## Ca2CN2F2 in P-3m1, (01-11) facet
r2SCAN meta-GGA results
specific surface energy: 0.47 J m⁻²

## SnZnAg2Ba in Imm2
mBEEF results
computed VBM–CBM gap: 0.00 eV

## fcc Au(100)/tetragonal TeO2(101)
r2SCAN+rVV10 results
shortest film–substrate distance: 2.36 Å
interface dipole: 0.358 eV

## AgCu2Pd in Cmmm
r2SCAN meta-GGA results
real part of the dielectric constant at a wavelength of 633 nm: -12
imaginary part of the dielectric function at 633 nm: 15

## BaSO4 in Pnma
r2SCAN, Reuss's bound at 300 K results
K0: 53 GPa
expt.: bulk modulus = 58.2 GPa (barite, single crystal, 298 K, adiabatic)

## ZnCaLi2Rb2Se4 in C222
GLLB-SC results
computed minimum direct energy gap: 4.399 eV

## Ga2Ti6O in Fm-3m
r2SCAN meta-GGA results
ΔEf: -0.96 eV atom⁻¹

## KAsO3 in P2_12_12_1, (001) facet, O-terminated, with K beneath
r2SCAN meta-GGA results
specific surface energy: 0.15 J m⁻²

## RbPBr6 in C2/m, +1.5% biaxial strain in the (001) plane
DFT (PBEsol) results
lowest optical phonon frequency at Γ (imaginary shown as negative): 25.99 cm-1

## Al7Cu2Mg3 in R-3m
r2SCAN meta-GGA results
mean Bader effective charge QB of Mg: 1.57 e
mean Bader effective charge QB of Cu: -2.45 e
mean Bader effective charge QB of Al: 0.03 e

## Y2MgGe2 in P4/mbm
HSE06+SOC results
undoped a-axis Seebeck coefficient at 300 K: 5 μV K⁻¹
undoped a-axis Seebeck coefficient at 600 K: 11 μV K⁻¹
undoped a-axis Seebeck coefficient at 900 K: 17 μV K⁻¹
intrinsic Seebeck coefficient along the c axis at 300 K: -3 μV K⁻¹
intrinsic Seebeck coefficient along the c axis at 600 K: -5 μV K⁻¹
intrinsic Seebeck coefficient along the c axis at 900 K: -7 μV K⁻¹

## VNa3K3Br8 in R-3m
r2SCAN+SOC results
magnetocrystalline anisotropy coefficient: 0.0035 MJ/m³
E_MCA: 0.010 meV per magnetic atom
spin magnetization: 0.08 T

## Al4Zr5 in P6_3/mcm, (0001) facet, terminated by a half layer of Zr2Al, with Zr3Al3 beneath
r2SCAN meta-GGA results
out-of-plane displacement of outer zirconium atoms (positive away from the slab centre): -0.12 Å
out-of-plane displacement of outer aluminum atoms (positive away from the slab centre): -0.06 Å

## Ga4SnS7 in Pc, on the r2SCAN structure
G0W0@PBE results
computed Eg^dir: 3.70 eV
expt.: band gap = 3.1 eV

## CdHgS2 in I-42d
r2SCAN+rVV10 results
centroid of the Hg-projected phonon DOS: 56 cm-1
centroid of the Cd-projected phonon DOS: 98 cm-1
centroid of the S-projected phonon DOS: 246 cm-1

## Zr2V12P7 in P-6
r2SCAN meta-GGA results
N(EF): 0.52 per eV per atom